Calculated properties

r2SCAN+U gives YCoFeO5 (space group P21/c) a B0 of 186 GPa.
r2SCAN+D3(BJ) predicts that SiCl3 (space group R-3) (at 0.5 GPa) has a calculated minimum direct band gap of 5.680 eV.
DFT (r2SCAN) predicts that IrNi5Fe6 (space group #65) has an Ir local moment of 0.55 Bohr magnetons.
r2SCAN+rVV10 gives NaPuGe2Br8 (space group P2/m) an average volume per atom of 30.9 Å³ per atom.
DFT-PBEsol gives CaTiIrAl (space group P4/nmm) (-1.5% biaxial strain in the (110) plane, other dimensions held) an elastic strain energy of 6.716 meV per atom and an average of the two in-plane principal stresses (tension taken as positive) of -4.068 GPa.
DFT (r2SCAN) predicts that MnV3Se6 (space group R3) has a mean net atomic charge of Mn from Bader analysis of 1.18 e, a mean net atomic charge of V from Bader analysis of 1.37 e and a mean net atomic charge of Se from Bader analysis of -0.88 e.
DFT (r2SCAN) gives orthorhombic Cr3C2 a shear modulus G of 183 GPa, an E-modulus of 437 GPa, a transverse contraction ratio of 0.20, a mass density of 6.71 g/cm³, a bulk modulus under hydrostatic loading of 239 GPa and an elastic anisotropy index Aᵁ of 0.12. When Cr3C2 (Pnma) is measured, the shear modulus is 182 GPa (polycrystal, ultrasonic interferometry), the Young's modulus is 400 GPa, the Poisson's ratio is 0.28, the density is 6.68 g/cm³ (288 to 298 K) and the bulk modulus is 292 GPa (powder, synchrotron XRD in a diamond anvil cell to 44.5 GPa).
r2SCAN+rVV10 predicts that Ba4In6Bi7 (space group Im-3m) has a shear modulus G of 16.3 GPa, an E-modulus of 42.6 GPa, a transverse contraction ratio of 0.31, a mass density of 7.91 g/cm³, a bulk modulus under hydrostatic loading of 36.9 GPa and an elastic anisotropy index Aᵁ of 0.07.
r2SCAN+rVV10 predicts that PtP2O6F2 (space group #147) (at T = 600 K) has a cubic-to-harmonic force ratio in percent at classical thermal displacements of 18, a percentage contribution of four-phonon processes to the scattering of heat-carrying phonons of 27 and a coherence contribution to lattice thermal conductivity in percent of 11.
DFT (r2SCAN) gives the CaNb2O11P2 (0 1 0) surface (space group #15) (top layer 2 O, then 2 O) a surface energy γ of 0.82 J/m^2.
DFT (r2SCAN) gives alpha-BiB3O6 (space group #5) (remark: signs depend on the cell's orientation) an electronic term of the EO tensor element r61 of 0.31 pm/V, an electronic term of the EO tensor element r12 of 0.33 pm/V, an electronic term of the EO tensor element r41 of 0.89 pm/V, an electronic term of the EO tensor element r22 of 0.92 pm/V, an electronic term of the EO tensor element r63 of 0.83 pm/V and an electronic term of the EO tensor element r32 of 0.24 pm/V.
DFT (r2SCAN) predicts that the GaNa3B4O9 (0 0 1) surface (space group #11) (top layer GaO, then 2 O) has a calculated surface electronic gap of 3.16 eV.
DFT (r2SCAN) predicts that Y2PtPd (space group Fm-3m) has an average volume per atom of 21.2 Å³ per atom.
r2SCAN shifted to the HSE06 gap gives RbH4Cl (space group #59) an index of refraction for a-polarized light (589 nm) of 1.48, a RI at 589 nm (along b) of 1.50 and a RI at 589 nm (along c) of 1.52.
r2SCAN+U gives IrNiSr2O6 (space group #1) a modulus of the Ni atomic spin moment with SO coupling of 1.68 Bohr magnetons, a modulus of the Ir atomic spin moment with SO coupling of 1.05 Bohr magnetons and a modulus of the O atomic spin moment with SO coupling of 0.17 Bohr magnetons.
BLYP predicts that cubic Laves phase Al2Gd has a ΔEf of -0.52 eV atom⁻¹.
G0W0@r2SCAN gives AuBaP (space group #194) a G0W0 quasiparticle lifetime of electrons 2 eV above the Fermi level of 13.9 fs, a G₀W₀ IMFP for 2 eV electrons of 6.1 nm, a G₀W₀ IMFP for 5 eV electrons of 1.9 nm, a G0W0 hole lifetime at 2 eV of 12.4 fs and an inelastic scattering length of holes at 2 eV in the G0W0 approximation of 4.6 nm.
DFT (r2SCAN) gives InCoV4CaSi (space group #51) a magnetic moment of 0.02 Bohr magnetons per atom.
r2SCAN with HSE06 band edges predicts that a H interstitial (H_i) in LiCl·H2O (space group #63) (at the allowed chemical potentials that minimize its formation energy) has a formation energy at the VBM for charge state +1 of -1.41 eV and a formation energy at the VBM for charge state -1 of 6.01 eV.
Boltzmann equation in r2SCAN, with Ca's mass set to 87.6 gives Hf7Ca2O16 (space group #148) (temperature: 300, mass of: Ca, mass: 87.6) a relative coherence contribution to the lattice thermal conductivity at room temperature (BTE, r2SCAN, one element's mass changed) of 14.07 %, a 4-phonon to total scattering rate ratio τ_4ph⁻¹/τ_tot⁻¹ for heat-carrying modes with one element's mass rescaled (phonon BTE, r2SCAN, 300 K) of 5.3 %, a Λ50 at room temperature (phonon BTE, r2SCAN, mass of one element changed) of 37.9 nm, an a-axis lattice thermal conductivity κ_lat at room temperature with mass substitution on one element (r2SCAN, phonon BTE) of 4.63 W/m-K, a phonon thermal conductivity along the b axis at room temperature from r²SCAN Boltzmann transport calculations with the mass of one atomic species modified of 4.63 W/m-K and a κL along c at room temperature (r2SCAN BTE, mass of one atomic species changed) of 4.69 W/m-K.
DFT (r2SCAN) predicts that MoRu3Co2 (space group P-6m2) has a minimum optical phonon frequency ω_min at the Γ point (imaginary modes negative) of 71.63 cm^-1.
vdW-DF-C09 predicts that ordered Zn0.5Cd0.5Se (space group #115) (remark: without LO-TO splitting) has a maximum zone-center phonon frequency (no LO-TO splitting) of 225 cm^-1.
WC predicts that W2Ta3TiN6 (space group #156) has a ΔEf of -1.01 eV atom⁻¹.
hybrid DFT (HSE06) gives Zn2DyCeAs2O2 (space group #99) (remark: 4f levels left out) a calculated lowest direct bandgap of 1.58 eV.